First-principles data

crystal  symmetry  case  theory  remark  result  lab value
YAB (YAl3B4O12)  R32, #155  -  r2SCAN  -  volume 9.0 Å³/atom  volume 9.02 Å³/atom (diffraction)
Ba3ErNp2O9  Cm  -  r2SCAN  4f levels left out  energy above hull 15 meV/atom; density 7.98 g/cm³; net moment without 4f moments 0.00 μB per formula unit  -
monoclinic IrAsS4  C2/m, #12  -  r2SCAN+rVV10  -  elastic constant (C46) -27.4 GPa  -
monoclinic Bi3O4F  C2/c, #15  -  r2SCAN  -  electrons per atom (filled shells, F 2p) 5.7; band centre from the valence band top (filled shells, F 2p) -3.31 eV  -
trigonal CsSc2O2N  P-3m1, #164  -  r2SCAN+rVV10  -  energy of formation -2.66 eV/atom  -
tetragonal BaCaCuZn4Ge3  P-4m2, #115  +3% biaxial strain in the (001) plane  PET-OMat-S (machine-learned potential)  -  volume 20.9 Å³/atom  -
(213)-oriented tetragonal intermetallic NbTc2 surface  I4/mmm, #139  -  r2SCAN  -  work function 4.05 eV  -
rhombohedral intermetallic Zr2Nb3W  R-3m, #166  -  r2SCAN  -  mean Bader basin volume (Zr) 16.4 Å³; mean Bader basin volume (Nb) 20.0 Å³; mean Bader basin volume (W) 25.3 Å³  -